crystal	symmetry	system	method	Sommerfeld coefficient [mJ/(mol K²)]	measured
ZrMoN	P4/nmm, #129	under an applied pressure of 16 GPa	PBEsol+DMFT	2.775	-
Ti<sub>2</sub>ZrS<sub>5</sub>Se	P3m1, #156	-	PBEsol+DMFT	0.774	-
CoNiSi<sub>2</sub>	P2<sub>1</sub>/m, #11	SL with (m, n) = (2, 2)	PBEsol+DMFT	7.916	-
TiNb<sub>2</sub>Ge<sub>2</sub>	P4/mbm, #127	(1 0 0) slab, d<sub>slab</sub> = 6.7 Å	PBEsol+DMFT	18.215	-
Y<sub>3</sub>ZrIr<sub>2</sub>Rh<sub>2</sub>	P4mm, #99	-	PBEsol+DMFT	9.528	-
Ru<sub>2</sub>Cu<sub>3</sub>	I4/mmm, #139	-	PBEsol+DMFT	16.100	-
Rh<sub>2</sub>AgGa<sub>2</sub>	P4/mbm, #127	(1 0 0) slab, d<sub>slab</sub> = 3.5 Å	PBEsol+DMFT	5.640	-
layered perovskite Sr2RuO4	I4/mmm	-	PBEsol+DMFT	18.592	Sommerfeld coefficient 38.22 mJ/(mol K²) (from 1.5 to 7 K, from the heat capacity, on a single crystal)
PtCu<sub>5</sub>Ti<sub>4</sub>	P3m1, #156	-	PBEsol+DMFT	22.04	-
Y3RhAl3Sn2	P-62m	(10-10) surface, 6.2 Å film	PBEsol+DMFT	15.534	-
Nb<sub>2</sub>RhAl<sub>3</sub>	P6<sub>3</sub>/mmc, #194	-	PBEsol+DMFT	12.186	-
TiV<sub>2</sub>MoN<sub>2</sub>	Imm2, #44	-	PBEsol+DMFT	11.700	-
MgZrNi<sub>2</sub>	Fm-3m, #225	under +2.25% shear between [001] and [110]	PBEsol+DMFT	8.040	-
V3PN	Cmcm	-	PBEsol+DMFT	11.620	-
ZrFeCoGa	F-43m, #216	-	PBEsol+DMFT	1.804	-
Ir<sub>2</sub>RhZn	Pmm2, #25	-	PBEsol+DMFT	8.608	-